## K₄ZnP₂ (space group R3̄m, rhombohedral)
PBEsol, harmonic results
PBEsol vibrational entropy S_vib at 298 K: 287.7 J/(mol K)
PBEsol frequency of the softest cell-doubling mode (negative values denote imaginary modes): 28 cm^-1
PBEsol maximum zone-center phonon frequency without the nonanalytic term: 413 cm^-1
PBEsol mean phonon frequency ⟨ω⟩: 131 cm^-1
zero-point vibrational energy calculated with PBEsol: 24.4 meV atom⁻¹
ω_upper/ω_lower for the first phonon band gap (PBEsol, 1 if none): 1.75
observed: highest zone-centre phonon = 415 cm⁻¹ (powder, far-infrared absorption)

## double perovskite strontium copper tungstate (Sr2CuWO6)
PBEsol, harmonic results
PBEsol vibrational entropy S_vib at 298 K: 240 J/(mol K)
PBEsol frequency of the softest cell-doubling mode (negative values denote imaginary modes): 62 cm^-1
PBEsol maximum zone-center phonon frequency without the nonanalytic term: 816 cm^-1
PBEsol mean phonon frequency ⟨ω⟩: 302 cm^-1
zero-point vibrational energy calculated with PBEsol: 56.2 meV atom⁻¹
ω_upper/ω_lower for the first phonon band gap (PBEsol, 1 if none): 1.19
observed: highest zone-centre phonon = 857 cm⁻¹ (polycrystal, 295 K, Raman)